According to r2SCAN+rVV10 with HSE06 band edges, the zircon-type ScPO$_4$(100)/Ni(111) interface has an electron barrier of 2.29 eV. According to DD-RSH-CAM, a Te antisite on the Zn site in zinc telluride has a transition level above valence band (+2/+1) of 0.27 eV, a transition level below conduction band (+2/+1) of 2.54 eV, a transition level above valence band (+1/0) of 0.78 eV, a transition level below conduction band (+1/0) of 2.02 eV, a transition level above valence band (0/-1) of 1.48 eV and a transition level below conduction band (0/-1) of 1.33 eV. According to DFT (r2SCAN), Cs$_3$IO$_5$ (space group Cmcm) has a static dielectric constant of 8.5. According to DFT (r2SCAN), the (001) face of Ga$_2$AgSr$_5$ (space group I4/mcm) (terminated by half a plane of Ag, with 2 Sr beneath) has a tensile surface stress averaged over directions of -0.7 N/m. At the DFT (r2SCAN) level, GaLaBaO$_4$ (space group P2$_1$/m) shows a quadrupole coupling size (La) of 65.1 MHz, a highest NQR line (La) of 12.4 MHz, a field gradient Vzz (Ga) of -3.48 ×10²¹ V/m², a field gradient's asymmetry (Ga) of 0.63, a quadrupole coupling size (Ga) of 14.4 MHz and a highest NQR line (Ga) of 7.65 MHz. At the DFT (r2SCAN) level, NpCeTl$_2$O$_6$ (space group Fm$\bar{3}$m) shows a formation energy of -2.55 eV/atom. According to HISS, AuNi$_3$Hf$_4$ (space group Pm) has a density of states within about 0.2 eV of the Fermi level of 0.409 states/eV per atom. According to DFT (r2SCAN), Pd$_4$Sr$_2$LiAs$_3$ (space group P$\bar{4}$m2) has an absorption of a small sphere in water (400 to 700 nm) of 23 μm²/μm³ and an absorption of a small sphere in water (700 to 1350 nm) of 10 μm²/μm³. According to DFT (r2SCAN), In$_2$Sc$_2$YN$_5$ (space group I4/mmm) has a lattice constant a of 3.295 Å, a lattice constant c of 23.24 Å, a density of 6.297 g/cm³ and a mean distance to the nearest neighbour of 2.252 Å. According to linear response in r2SCAN, As$_3$Se$_2$ (space group R$\bar{3}$m) (remark: relaxed again to a c axis 11% longer than its try's) has an electron-phonon coupling λ of 0.51. According to hybrid DFT (HSE06), Al$_3$IrHf$_3$Si$_2$ (space group P$\bar{6}$2m) has a computed band gap of 0.00 eV. At the DFT (r2SCAN) level, YIrGe2 (space group Immm) shows a rms displacement along one axis at 298 K (Y) of 0.081 Å, a rms displacement along one axis at 298 K (Ir) of 0.065 Å and a rms displacement along one axis at 298 K (Ge) of 0.079 Å. At the r2SCAN with HSE06 band edges level, H at an interstitial site in AuCuSe$_4$ (space group P2$_1$/m) (optimal growth conditions for forming the defect) shows a formation energy with Fermi level at valence band top (charge +1) of 0.83 eV, a formation energy with Fermi level at valence band top (charge 0) of 1.29 eV and a formation energy with Fermi level at valence band top (charge -1) of 2.34 eV. According to DFT (r2SCAN), the (101) face of Al$_8$Mn$_4$Tb (space group I4/mmm) (TbMn$_2$Al$_2$-terminated, with Al beneath) has a work function of 3.82 eV. According to DFT (r2SCAN), InPO4·H2O (space group P-1) has an electron density of states mass of 0.47 m_e, an effective density of conduction states at 300 K of 8e+18 per cm³, a distance to the next conduction band of 1.63 eV, a hole mass of 5.9 m_e, a hole density of states mass of 6.5 m_e and an effective density of valence states at 300 K of 4.2e+20 per cm³. According to DFT (r2SCAN), ErSeF (space group Pnma) has a hole mass (along b) of 0.26 m_e, a hole mass (along c) of 1.2 m_e and a hole mass (along a) of 1.4 m_e. At the DFT (PBEsol) level, BaSrNi6 (space group R-3m) (2 + 2 superlattice) (remark: doubtful: differences from other cells or methods may come from unequal k-meshes, smearings or other settings) shows a mean distance from Ba to its 2 nearest neighbours of 2.860 Å and a mean distance from Sr to its 2 nearest neighbours of 2.795 Å. At the DFT (PBEsol) level, Nb$_3$TiS$_6$ (space group Cmc2$_1$) shows a largest atomic moment of 0.39 μB, a magnetisation of 0.04 T, a size of the spin polarisation at Fermi level of 37 % and a lead of parallel spins over the best other order of 6 meV per magnetic atom. At the DFT (r2SCAN) level, LaHfCo (space group P4/nmm) shows a nearest neighbours (La–Co) of 2.55 Å and a nearest neighbours (Hf–Co) of 2.60 Å. According to HSE06+D3, CH$_3$SiNO (space group Pnma) ((001) plane strained biaxially by +1%) has a volume of 13.3 Å³/atom. At the r2SCAN+rVV10 level, K3Ce3UTe8 (space group R-3m) shows a field gradient Vzz (K) of -0.74 ×10²¹ V/m², a field gradient's asymmetry (K) of 0.04, a quadrupole coupling size (K) of 1.07 MHz and a highest NQR line (K) of 0.537 MHz. At the hybrid DFT (HSE06) level, SnNiLi$_2$O$_4$ (space group I$\bar{4}$m2) shows a computed least direct gap of 3.86 eV and a computed band gap with spin-orbit coupling of 3.53 eV. Measurements on Mg2B2O5 (P21/c) find a refractive index of 1.639 (suanite, at 589 nm, biaxial crystal). At the r2SCAN shifted to the HSE06 gap level, Mg2B2O5 (space group P21/c) shows a refractive index at long wavelengths of 1.61, an electronic permittivity of 2.61, a refractive index at 589 nm of 1.63, a birefringence at long wavelengths of 0.062, a birefringence at 589 nm of 0.064 and a Abbe number of 80. According to DFT (r2SCAN), ScTiSi2 (space group Amm2) has a unscreened plasma energy of free electrons of 3.17 eV, a least unscreened plasma energy over polarisations of 2.44 eV, a lowest plasmon of 17.44 eV, a sunlight absorbed by an opaque piece of 49 %, a daylight through a 10 nm film of 26 % and a width of hyperbolic range of 0.00 eV. According to r2SCAN+rVV10, Ag$_3$Rb$_2$Cl$_5$ (space group C2/m) has a distance to the next valence band of 0.09 eV. At the hybrid DFT (HSE06) level, FeLi$_7$O$_5$F (space group P1) shows a sizes of the largest moments within atomic spheres (Fe) of 3.04 μB and a sizes of the largest moments within atomic spheres (O) of 0.13 μB. In experiments on Au (Fm-3m), the shear modulus is 27.6 GPa (fcc, 293 K), the Young's modulus is 78 GPa (isotropic), the Poisson's ratio is 0.4269 (cubic, 298 K), the density is 19290 kg/m³ (293 K, pure) and the bulk modulus is 167 GPa (fcc, ultrasonic). At the DFT (r2SCAN) level, gold shows a shear modulus of 18.5 GPa, a Young's modulus of 53.5 GPa, a Poisson ratio of 0.44, a density of 18.7 g/cm³, a hydrostatic bulk modulus of 154 GPa and a universal anisotropy index of 0.98. At the DFT (r2SCAN) level, Cu$_3$IrMn$_4$ (space group P4mm) shows a density of 9.47 g/cm³, an energy above competing phases of 68 meV/atom, a cohesive energy of 4.10 eV/atom and a states at Fermi level of 0.31 per eV per atom. According to r2SCAN+rVV10, AgCuGa2Te2Se2 (space group C2) has a bulk over shear modulus of 2.64, a longitudinal sound speed of 3.89 km/s, a transverse sound speed of 1.95 km/s, a mean sound speed of 2.19 km/s, a Debye temperature of 221 K and a minimum lattice thermal conductivity of 0.50 W/(m K). At the r2SCAN with HSE06 band edges level, a native O interstitial in gallium vanadate (space group Cmcm) (remark: further charges may be stable) shows a unpaired electrons (charge +1) of 1, a unpaired electrons (charge 0) of 0.00 and a unpaired electrons (charge -2) of 0.00. According to r2SCAN+U, Ce$_2$I$_3$Br$_2$ (space group C2/m) has a magnetisation of 0.13 T. According to DFT (r2SCAN), RhSrO$_2$ (space group Cmcm) (remark: elastically unstable) has a density of 6.11 g/cm³.